First-principles data

Task: estimate the DFT (r2SCAN) result for ClCu6O8Y (space group Fm-3m).
Answer: mean spins with what they induce (Cu) 0.58 μB

In experiments on unstrained BaNb2O6 (C2221), the band gap is 3.84 eV (powder, diffuse reflectance).
Q: What does hybrid DFT (HSE06) give for barium metaniobate (space group Pmma) (under biaxial strain of +2.4% in the (001) plane)?
A: The calculated smallest direct gap is 3.688 eV.

Q: What does r²SCAN shifted to the HSE06 gap give for Ag2CeF8Sr (space group Pmmm)?
A: The refractive index at long wavelengths is 1.82, the electronic permittivity is 3.31, the refractive index at 589 nm is 1.95, the birefringence at long wavelengths is 0.132, the birefringence at 589 nm is 0.628 and the onset of direct absorption at 1 per μm is 1.83 eV.

Q: What does DFT (r2SCAN) give for BHfN4Ti4 (space group I4/m)?
A: The density is 7.03 g/cm³, the cohesive energy is 6.70 eV/atom and the states at Fermi level is 0.346 per eV per atom.

Q: What does r²SCAN+rVV10 give for NbCr2Se5S (space group Cm)?
A: The density of states within about 0.2 eV of the Fermi level is 0.308 states/eV per atom, the spin polarisation near the Fermi level is 39.54 % and the largest spin moment on one atom is 2.885 μB.

Task: estimate the DFT (r2SCAN) result for HfMo2Ta (space group P4/mmm).
Answer: energy of formation -0.07 eV per atom

Task: estimate the r²SCAN+rVV10 result for a neutral Ba-site vacancy in Ag4Ba4Si2Te9 (space group Pbam) (at the Ba-rich extreme).
Answer: unrelaxed formation energy 5.33 eV and change of net moment 0.0 μB

Q: What does DFT (r2SCAN) give for CaPtSn3 (space group I4mm)?
A: The states at the Fermi level per eV per atom of its element (Ca 3d) is 0.15, the states at the Fermi level per eV per atom of its element (Pt 5d) is 0.17, the states at the Fermi level per eV per atom of its element (Sn 5s) is 0.047 and the states at the Fermi level per eV per atom of its element (Sn 5p) is 0.28.

Q: What does DFT (r2SCAN) give for norsethite barium magnesium carbonate (space group R-3c)?
A: The mean electron mass is 1.00 electron masses.

Q: What does hybrid DFT (HSE06) give for the Y-H pair (Y_Zr–H_i) in HZO (space group Pc) (compositionally ordered alloy)?
A: The binding energy (positive if they attract) (Fermi level at mid-gap) is 0.21 eV, the binding energy (positive if they attract) (Fermi level at the conduction band's bottom) is 0.17 eV and the binding energy (positive if they attract) (between neutral defects) is 4.88 eV.

Q: What does r²SCAN+U give for CFeLi2O7P (space group P-1)?
A: The electrons per atom (filled shells, Fe 3d) is 5.6, the band centre from the valence band top (filled shells, Fe 3d) is -5.94 eV, the electrons per atom (filled shells, C 2p) is 1.4, the band centre from the valence band top (filled shells, C 2p) is -5.93 eV, the electrons per atom (filled shells, P 3p) is 1.0 and the band centre from the valence band top (filled shells, P 3p) is -5.63 eV.

Task: estimate the derived from HSE06, and from the study of self-trapping (r²SCAN, with the carrier's self-interaction removed), with any spin-orbit correction result for tetragonal strontium molybdate.
Answer: calculated band gap, with any spin-orbit shift, less the depth of the self-trapped electron's level 3.48 eV